Simulation summary

Q: What does r²SCAN+rVV10 give for Na$_3$AuS$_2$ [R$\bar{3}$c, No. 167]?
A: The calculated smallest direct gap is 3.34 eV.

Task: estimate the r²SCAN result for Tc$_2$Be [I4/mcm, No. 140].
Answer: formation energy with respect to competing phases -78 meV/atom and D(E$_F$) 0.53 per eV per atom

Task: estimate the r²SCAN+rVV10 result for δ-GaSe [P63mc].
Answer: average volume per atom 24.6 A^3/atom
In experiments on it, the volume is 24.41 Å³/atom (diffraction).

Task: estimate the PBEsol result for Bi$_3$Sb$_5$ [R3m, No. 160].
Answer: elastic constant C$_{44}$ 26.88 GPa, ν$_{VRH}$ 0.266, aggregate compressional wave velocity V$_P$ 3.045 km/s, polycrystalline transverse sound velocity 1.718 km/s and Debye temperature (elastic) 179.5 K

Q: What does r²SCAN give for B33 ZrCo (NSP calculation)?
A: The crystal density is 7.77 g/cc, the atomization energy per atom is 5.38 eV per atom and the D(E$_F$) is 0.94 per eV per atom.
Experimentally, ZrCo (Pm-3m) has a density of 7.7 g/cm³.

Q: What does r²SCAN+rVV10 give for CoNbSe2 [P21/c]?
A: The largest atomic magnetic moment is 1.28 μB, the magnetisation μ$_{0M}$ is 0.00 T, the magnitude of the spin polarisation of the Fermi-level density of states is 0.0 % and the energy gain of the FM state over the most stable alternative spin configuration is -25 meV per magnetic atom.

Task: estimate the r²SCAN+U result for Ba3Fe4CrO12 [C2].
Answer: largest atomic magnetic moment 3.65 μB, magnetisation μ$_{0M}$ 0.00 T and energy gain of the FM state over the most stable alternative spin configuration -317.6 meV per magnetic atom

Task: estimate the r²SCAN+rVV10 result for AgCuBr$_2$ [P$\bar{4}$m2, No. 115].
Answer: crystal density 5.39 g/cc and atomization energy per atom 2.89 eV per atom

Task: estimate the PBEsol result for ZrGeSi [Cmcm].
Answer: average volume per atom 17.1 A^3/atom

Q: What does PET-OMAD-S (machine-learned potential) give for Ti$_2$CuGa [P4/mmm, No. 123]?
A: The frequency of the lowest Γ-point optical mode (negative values denote imaginary frequencies) is 124.4 cm⁻¹.

Task: estimate the PBE0 result for LaNbO4 [I41/a].
Answer: calculated bandgap energy 6.62 eV
In the lab, LaNbO4 (monoclinic fergusonite, C2/c) shows a band gap of 4.35 eV (powder, UV-vis diffuse reflectance).

Task: estimate the PBEsol+DMFT at 600 K result for LaNiO3 [R-3c] (double counting: following, kelvin: 600).
Answer: smaller of the magnetic-ion shares of the valence and conduction band edge states in DMFT, taken as 0 when no gap exists or a wide band sets it 14 %

Task: estimate the r²SCAN+rVV10 result for NaHfON [P2/m].
Answer: crystal density 7.74 g/cc and atomization energy per atom 6.07 eV per atom

Q: What does PBEsol give for Sr4TeO3 [Pm-3m] (remark: doubtful: the cell and its end members may not have kept one structure)?
A: The energy relative to the composition-weighted average of SrO and SrTe in their Fm$\bar{3}$m forms is 591.4 meV/atom.

Task: estimate the GW (G₀W₀@PBE) result for A-La$_2$O$_3$.
Answer: calculated smallest valence-to-conduction band gap at the same k-point 5.504 eV
As measured, La2O3 (C-form, Ia-3) has an optical gap of 5.6 eV (film, onset of strong absorption, UV absorption edge).

Task: estimate the PET-OMat-S+D3(BJ) (machine-learned potential) result for Ga$_3$Al$_5$Sb$_8$ [Cm, No. 8].
Answer: Hill shear modulus 28.72 GPa, aggregate Young's modulus Y (VRH) 72.61 GPa, ν$_{VRH}$ 0.264, hardness (Vickers, empirical estimate) 4.337 GPa, aggregate compressional wave velocity V$_P$ 4.360 km/s and polycrystalline transverse sound velocity 2.469 km/s

Q: What does PBEsol, at 300 K with vibrations give for CoPS [Pca21]?
A: The atomic volume at room temperature with phonon contributions (PBEsol) is 12.82 A^3/atom.

Q: What does r²SCAN+rVV10, from the Fermi surface give for BaTh2Se6 [Immm]?
A: The mean intraband plasma frequency is 3.87 eV.

Task: estimate the PBEsol result for V$_\text{Te}$[0] (next to 3 Sb and 3 Sn) in a sheet of SnBiSbTe$_4$ (28-atom supercell).
Answer: IP 4.39 eV

Task: estimate the r²SCAN+rVV10 result for InGaTe$_5$ [I$\bar{4}$, No. 82].
Answer: formation energy from the elements -0.29 eV per atom

Task: estimate the r²SCAN+rVV10 result for Zn$_3$TeO$_6$ [R3, No. 146].
Answer: highest hole effective mass in any crystal direction 6.58 mₑ, vertical energy spacing from the valence band edge to the next band below 0.11 eV, minimum interband spacing to the next-higher band over near-edge electron states 4.30 eV, minimum splitting between the top two valence bands near the VBM 0.00 eV, abs(E$_c$↑ − E$_c$↓) 0.00 eV and absolute VBM offset between spin channels 0.00 eV

Q: What does r²SCAN give for Ba$_2$Ru$_3$In [R$\bar{3}$m, No. 166] (remark: the magnetic order is undecided)?
A: The magnetic moment per atom is 0.49 μB per atom.

Q: What does r²SCAN give for CmHfTaO6 [P-1]?
A: The formation energy from the elements is -3.53 eV per atom.

Q: What does PBEsol give for antifluorite Be$_2$C?
A: The unit cell dimension a is 4.310 Å, the crystal density is 2.492 g/cc, the average nearest-neighbor distance ⟨d$_{NN}$⟩ is 1.866 Å, the distance from carbon to the closest atom in its first coordination shell is 1.866 Å and the maximum first-shell C–neighbour separation r$_{max}$ is 1.866 Å.
Measurements on it find a = 4.34 Å (CaF2 type) and a density of 2.42 g/cm³.

Q: What does optB88-vdW give for LaSc3As4 [Pm-3m]?
A: The average volume per atom is 23.5 A^3/atom.

Q: What does r²SCAN+rVV10 give for KAlSi$_2$O$_6$ [I4$_1$/a, No. 88]?
A: The static k value is 6.3.
When it is measured, the static permittivity is 6.8 (leucite, at 1 MHz).

Task: estimate the PBEsol result for YBiSbO$_4$Br [I4/mmm, No. 139] (biaxially strained by +0.75% in the (001) plane).
Answer: calculated smallest valence-to-conduction band gap at the same k-point 1.456 eV

Q: What does revPBE give for the (100) surface of FeRh$_2$Sb [I4/mmm, No. 139] (d$_{slab}$ = 8.1 Å)?
A: The DOS within ~0.2 eV of E$_F$ is 0.781 states/eV per atom, the spin polarisation of the electronic states near the Fermi level is -34.59 % and the largest on-site spin moment is 3.057 μB.

Q: What does PET-OMAD-S (machine-learned potential) give for SrMg2Sb2 [P-3m1]?
A: The Hill shear modulus is 25.41 GPa, the aggregate Young's modulus Y (VRH) is 62.44 GPa, the elastic constant C$_{11}$ is 74.70 GPa, the elastic constant C$_{12}$ is 25.29 GPa, the elastic constant C$_{13}$ is 21.62 GPa and the elastic constant C$_{33}$ is 61.13 GPa.

Q: What does HSE06 give for WO$_3$ [P2$_1$/c, No. 14]?
A: The calculated bandgap energy is 3.18 eV.
Experimentally, WO3 (phase not stated) has a band gap of 2.8 eV (orthorhombic).

Task: estimate the r²SCAN result for NaBeAsO4 [Pc].
Answer: crystal density 3.35 g/cc, formation energy with respect to competing phases 8 meV/atom and atomization energy per atom 4.81 eV per atom

Q: What does r²SCAN give for BaCaTa$_2$O$_6$ [P4/mmm, No. 123]?
A: The formation energy from the elements is -3.08 eV per atom.